DFT results

Ag2SbTe2 in P-1 by r2SCAN+rVV10 -> n(Te 5s) per atom summed over filled states 1.9, E_F-referenced center of mass of the occupied Te 5s partial DOS -11.53 eV, n(Te 5p) per atom summed over filled states 4.5, E_F-referenced center of mass of the occupied Te 5p partial DOS -2.98 eV
Bi2MgO6(110) [P42/mnm] with a HfIr3(110) [Pm-3m] overlayer by r2SCAN+rVV10 -> d_min (film–substrate) 1.99 Å, interface dipole (ID) -2.40 eV
FePd8 in I4/mmm, (411) surface by DFT-r2SCAN -> work function Φ 4.87 eV
C10H10Cl4MnN2 in No. 15 by r2SCAN+rVV10 -> convex hull distance ΔE_hull 181 meV per atom, cohesive energy (E_coh) 4.74 eV per atom, density ρ 1.96 g/cm³
CaLaBi in I4/mmm by r2SCAN+rVV10 -> absorption cross section per particle volume (C_abs/V) for a small sphere immersed in water, 400 to 700 nm 11 μm²/μm³, absorption cross section per particle volume (C_abs/V) for a small sphere immersed in water, 700 to 1350 nm 7.4 μm²/μm³
Sc5MgAs6 in No. 12 by DFT-r2SCAN -> n(Sc 3d) per atom summed over filled states 1.7, n(As 4s) per atom summed over filled states 1.6, E_F-referenced center of mass of the occupied As 4s partial DOS -10.14 eV, n(As 4p) per atom summed over filled states 4.2, E_F-referenced center of mass of the occupied As 4p partial DOS -2.04 eV
BiTeF in No. 186 by DFT (LDA) -> formation energy per atom -1.20 eV per atom
AgSi2BO6 in No. 15, at a temperature of 600 K by DFT-r2SCAN -> 50% quantile of the κ_L-weighted phonon frequency distribution for a 100 nm grain size 204 cm⁻¹, 90% quantile of the κ_L-weighted phonon frequency distribution for a 100 nm grain size 640 cm⁻¹
CaTiGeO5 in No. 15 by DFT-r2SCAN -> convex hull distance ΔE_hull 0.0 meV per atom, cohesive energy (E_coh) 5.97 eV per atom, density ρ 4.13 g/cm³
CsIO3 in R3m by BEEF-vdW -> theoretical band gap 3.48 eV; vs expt.: band gap = 4.2 eV (powder)
MgScSe2 in No. 164 by DFT-r2SCAN -> hyperbolic bandwidth 0.36 eV, mean ε2 over 800–2500 nm (interband only, no Drude term) 14
Pm-3m PbTiO3(100) on C2/m AlNbO4(001) by r2SCAN+rVV10 with HSE06 band edges -> VBO (PbTiO3 − AlNbO4) 1.18 eV, CBO (PbTiO3 − AlNbO4) -1.23 eV
Ga2TeS2 in I41md by r2SCAN+rVV10 -> direction-averaged coefficient of linear thermal expansion (CLTE) at 300 K 8.9 ×10⁻⁶ K⁻¹, average linear thermal expansion coefficient between 300 and 1000 K 9.6 ×10⁻⁶ K⁻¹, fully quasi-harmonic thermal expansion coefficient at 300 K 9.2 ×10⁻⁶ K⁻¹, average Gruneisen parameter at 300 K 0.58, rate of pressure rise with temperature at constant volume at 300 K 0.86 MPa/K, zero-point volume expansion 0.43 % of volume
pentacopper silicide (Cu5Si) in No. 65 by DFT-r2SCAN -> ε_1 at 633 nm -10, absorptive part ε_2 of the complex permittivity for 633 nm light 6.4
Sr2MgBiP in No. 36 by HSE06+SOC -> undoped electrical conductivity over relaxation time along the a axis at 600 K 0.00054 ×10¹⁸ per Ω m s, undoped electrical conductivity over relaxation time along the a axis at 900 K 0.021 ×10¹⁸ per Ω m s, σ_b/τ (undoped, 600 K) 0.00015 ×10¹⁸ per Ω m s, σ_b/τ (undoped, 900 K) 0.0062 ×10¹⁸ per Ω m s, undoped electrical conductivity over relaxation time along the c axis at 600 K 0.00015 ×10¹⁸ per Ω m s, undoped electrical conductivity over relaxation time along the c axis at 900 K 0.0063 ×10¹⁸ per Ω m s
Y8NiCu2 in No. 12 by DFT-r2SCAN -> elastic constant C46 4.5 GPa
RbSr3Cu4Cl12 in No. 155 by r2SCAN+U+rVV10 -> principal EFG component V_zz at the Rb site -0.20 ×10²¹ V/m², asymmetry parameter η of the Rb EFG tensor 0.00, Rb quadrupolar coupling constant C_Q (absolute value) 0.655 MHz, position of the highest-frequency peak in the rubidium NQR spectrum 0.327 MHz, principal EFG component V_zz at the Sr site -1.64 ×10²¹ V/m², asymmetry parameter η of the Sr EFG tensor 0.86
Sr2Zn3InGe4 in P-4m2, Si substituting for Ge (site 3 of 3), 25% Si by DFT-PBEsol -> DOS within ~0.4 eV of E_F 0.237 states/eV per atom
SrNiCu2Ga4 in No. 166 by DFT-r2SCAN -> n(Ga 4p) per atom summed over filled states 2.5, E_F-referenced center of mass of the occupied Ga 4p partial DOS -3.50 eV
MgIrAsO6 in No. 163 by DFT-r2SCAN -> n(Ir 5d) per atom summed over filled states 6.4, E_F-referenced center of mass of the occupied Ir 5d partial DOS -4.31 eV, n(As 4s) per atom summed over filled states 0.7, E_F-referenced center of mass of the occupied As 4s partial DOS -10.31 eV, n(As 4p) per atom summed over filled states 1.1, E_F-referenced center of mass of the occupied As 4p partial DOS -6.94 eV
GaF3(01-12) [R-3c] with a PdTe2(0001) [P-3m1] overlayer by r2SCAN+rVV10 (remark: this method failed a lab check: work of separation) -> ideal work of separation 0.269 J m⁻²
Ta2Cr3B4 in No. 14 by DFT-r2SCAN -> theoretical band gap 0.00 eV
B2 WMo by DFT-r2SCAN -> mean phonon frequency ⟨ω⟩ for W atoms 148 cm⁻¹, mean phonon frequency ⟨ω⟩ for Mo atoms 218 cm⁻¹
TbSF in No. 129, sulfur on the fluorine site (SF) by r2SCAN with HSE06 band edges -> number of unpaired electrons (q = +1) 0.00, number of unpaired electrons (q = 0) 1, number of unpaired electrons (q = -1) 0.00
C10H18O2 in P21 by r2SCAN+rVV10 -> convex hull distance ΔE_hull 89 meV per atom, cohesive energy (E_coh) 4.44 eV per atom, density ρ 1.23 g/cm³
KBaPb2Hf2TiTaS12 in No. 2 by DFT-r2SCAN -> formation energy per atom -1.48 eV per atom
MoTe2(0001) [P63/mmc] with a Ge2Sb2Te5(0001) [P-3m1] overlayer by r2SCAN+rVV10 -> ideal work of separation 0.288 J m⁻², d_min (film–substrate) 3.83 Å, interface dipole (ID) -0.0182 eV
Ru2NiAl3 in No. 164, pressurized to 7.5 GPa by HSE12s -> lowest q = 0 optical phonon frequency ν_opt (minus sign if imaginary) 220.9 cm⁻¹
NiFeV4O12 in No. 5 by r2SCAN+U -> bulk modulus B 67 GPa
Cu3Bi in P63/mmc, on the lattice of Cu3Sn by DFT-r2SCAN -> theoretical band gap 0.00 eV
Cd2Zn2SeTe3 in No. 42, ordered, space group Fmm2 by DFT-HSE06 -> volume 30.4 Å³/atom
TiAu2 in No. 139, +1.6% axial strain in the [100] direction by DFT-PBEsol -> DOS within ~0.2 eV of E_F 0.604 states/eV per atom, avg. Fermi velocity v_F 2.071 10⁵ m/s, spin polarization P close to the Fermi level 27.63 %, highest spin moment of any atom 0.240 μ_B, E(ε) − E(0) -0.360 meV per atom, uniaxial normal stress (compression negative) -0.326 GPa